Computed values

crystal, symmetry, system, method, remark, magnetic moment per atom [μB per atom], experiment
Ba3TeO6 (barium orthotellurate), "Cc, No. 9", -, r²SCAN, -, 0.00, -
hexagonal InGaO3, "P63/mmc, No. 194", -, B3LYP, -, 0.00, -
Ba4Pd2Al3, "C2/m, No. 12", -, r²SCAN, -, 0.00, -
B19 TiPt, Pmma, -, vdW-DF3-opt2, -, 0.00, -
Al5BiP4, "Cmc21, No. 36", -, r2SCAN+rVV10, -, 0.00, -
AmSn(PO4)2, "C2/m, No. 12", -, r²SCAN, -, 0.58, -
Y2Tc2O7, "Fd-3m, No. 227", -, r²SCAN, -, 0.00, -
BaNiO3 (barium nickel trioxide), "Pnma, No. 62", -, r2SCAN+U, -, 0.00, -
SrAg2CuF6, "P21/c, No. 14", -, r²SCAN, -, 0.10, -
chalcopyrite beryllium silicon nitride, -, -, r²SCAN, -, 0.00, -
Ba3TaO6, C2/m, -, r²SCAN, -, 0.10, -
LiScO2 (lithium scandium oxide), "Pnma, No. 62", -, r²SCAN, -, 0.00, -
RuCl2F6, "R-3, No. 148", -, r2SCAN+D3(BJ), -, 0.22, -
Cu16GeB16Se15S16, P1, -, r2SCANh, -, 0.00, -
Mg14CrAl, "Amm2, No. 38", -, r²SCAN, -, 0.00, -
Pt7Sn, "Fm-3m, No. 225", -, r²SCAN, -, 0.00, -
K3Ti2Br9, P21, -, r2SCAN+U+rVV10, -, 0.00, -
YZrNi2Si2, Pmn21, -, r²SCAN, -, 0.00, -
Na2Cr3Te2Se4, C2/m, -, r²SCAN, -, 0.75, -
LiCa7Mn8Te8O48, P312, -, r2SCAN+U, the magnetic order is undecided, 0.32, -
Ti2Co3Ni3, "Pmmm, No. 47", -, r²SCAN, -, 0.33, -
GdAgTe2, "P-421m, No. 113", -, r2SCANh, -, 0.00, -
SiO2, I-42d, -, r2SCAN+rVV10, -, 0.00, -
bcc elemental iron, -, -, r²SCAN, -, 2.65, saturation moment per atom 2.22 μB (magnetization)
L12 FePd3, -, -, PBE+D3, -, 1.07, "saturation moment per atom 1.1 μB (Cu3Au type, atomically ordered, low temperature)"
Rb2PaNp2Se6, C2/m, -, r2SCAN+rVV10, -, 0.82, -
Mn2IrCo2CuAl2, "P-4m2, No. 115", "P-4m2-type order, 100% pairs of dissimilar atoms", vdW-DF2, -, 0.97, -
Ni(NO3)3, "Ima2, No. 46", -, r2SCAN+U, -, 0.08, -
ZrNi2ZnAl4, "I4/mmm, No. 139", -, r²SCAN, -, 0.00, -
La2GaSi, P21/m, -, r²SCAN, the magnetic order is undecided, 0.00, -
FrTi3F9, "C2/m, No. 12", -, r2SCAN+U, -, 0.31, -
Heusler Ni2VGa, -, -, HSEsol, -, 0.18, -